{"compound": "As3 Pd5 Sr1", "space_group": "Cmcm, no. 63", "method": "r²SCAN", "total magnetic moment per atom [μ_B/atom]": 0.00}
{"compound": "Al1 B1 P2", "space_group": "P3m1, no. 156", "system": "-3% [1-100] uniaxial strain", "method": "PBEsol on HSE06 bands+SOC", "direction-averaged μe at 300 K [cm2/V·s]": 828.4, "electron mobility parallel to the applied stress at 300 K [cm2/V·s]": 425.7, "mean transverse electron mobility (⊥ to the loading axis, 300 K) [cm2/V·s]": 1030, "μh (300 K, directional average) [cm2/V·s]": 443.0, "hole mobility along the stress direction at 300 K [cm2/V·s]": 846.2, "average μh normal to the stress axis at 300 K [cm2/V·s]": 241.4}
{"compound": "Ge1 Mg1 O2", "space_group": "P4mm, no. 99", "system": "pressure: 6 GPa", "method": "GGA-PBE", "directionally averaged hole effective mass (harmonic mean) [m_0]": 0.653}
{"compound": "L10 TaIr", "method": "r²SCAN", "root-mean-square band velocity at EF [10⁵ m/s]": 7.27}
{"compound": "2H-AgInO2", "method": "LDA (VWN)", "computed energy band gap [eV]": 0.28, "observed": "AgInO2 (3-layer polytype, R-3m): band gap 2.05 eV (powder, diffuse reflectance)"}
{"compound": "antifluorite K2S", "method": "LDA", "volume per atom [Å³/atom]": 30.9, "observed": "volume 33.65 Å³/atom (diffraction)"}
{"compound": "Rb2S", "space_group": "Fm-3m", "system": "on the lattice of Rb2Se", "method": "r²SCAN", "mean nearest-neighbor separation [Å]": 3.487, "mean distance d_avg of the 8 nearest atoms from the S site [Å]": 3.487}
{"compound": "Cs2 Ni1 O3", "space_group": "Cmcm, no. 63", "method": "r2SCAN+U", "density [g/cm3]": 5.37, "energy relative to the most stable decomposition products [meV per atom]": 129}
{"compound": "Li2 Nb1 O6 Sb1", "space_group": "R3, no. 146", "method": "GGA-PBE", "computed energy band gap [eV]": 2.68}
{"compound": "Ca1 Cu3 O4", "space_group": "Pm-3n, no. 223", "method": "a test of r2SCAN's magnetic order (no splitting calculated)", "average altermagnetic splitting ⟨ΔE⟩ from HSE06 [eV]": 0.000}
{"compound": "Fe2 O5 V1", "space_group": "Cmc2_1, no. 36", "method": "r2SCAN+U", "computed Eg (direct) [eV]": 1.29}
{"compound": "pseudowollastonite-type BaGeO3", "method": "r²SCAN", "static dielectric constant ε0": 8.3}
{"compound": "ordered Sn0.5Ge0.25Si0.25", "space_group": "P3m1, no. 156", "system": "substitutional gallium impurity at the silicon site (next to 1 Si and 3 Sn), 12.5% Ga-doped", "method": "GGA-PBEsol", "average DOS within approximately ±0.4 eV of the Fermi level [states/eV per atom]": 0.159}
{"compound": "Ni3 Se8 Ta2", "space_group": "Pbam, no. 55", "method": "r²SCAN", "density [g/cm3]": 6.92, "energy relative to the most stable decomposition products [meV per atom]": -34, "energy of cohesion [eV per atom]": 4.54}
{"compound": "In1 N3 Sn1 Zn1", "space_group": "Cc, no. 9", "method": "HSE06 with spin-orbit coupling", "computed energy band gap [eV]": 1.04}
{"compound": "B2 Mn3 U1", "space_group": "P6/mmm, no. 191", "method": "r²SCAN", "total magnetic moment per atom [μ_B/atom]": 0.62}